Calculated properties

Compound, Space group, Case, Functional, Result, measured
trigonal NiRhGa3 intermetallic, #156, -, GGA-PBE, magnetic moment 0.0 μB per atom, -
rutile SnO2, P42/mnm, +3% biaxial strain in the (001) plane, HSE06@PBE, calculated smallest direct gap 2.463 eV, "unstrained SnO2 (rutile, P42/mnm): band gap = 3.7 eV"
monoclinic ordered Rb0.5Li0.5F, #15, -, r²SCAN, formation energy -3.0 eV per atom, -
monoclinic FeAsTe, #14, -, r²SCAN+rVV10, mass that the first step takes up as O2 4.1 %, -
Mo2AsP, P-6m2, -, GGA-PBEsol, lowest optical phonon at the zone centre (negative if imaginary) 194.0 cm⁻¹; resistivity from phonons at 300 K (in the basal plane) 14.55 μΩ cm; resistivity from phonons at 300 K (along c) 9.682 μΩ cm; electron-phonon coupling constant λ 0.274; electrons' mean free path at 300 K 9.245 nm, -
hexagonal EuAu5 intermetallic, #191, -, GGA-PBE, calculated band gap 0.0 eV, "band gap = 0 eV (metallic, no gap)"
hexagonal hafnium nickel antimonide (Hf6NiSb2), #189, -, r²SCAN, formation energy -0.6 eV per atom, -
zinc-blende GaSb, F-43m, +1% biaxial strain in the (001) plane, r²SCAN, volume 29 Å³ per atom, -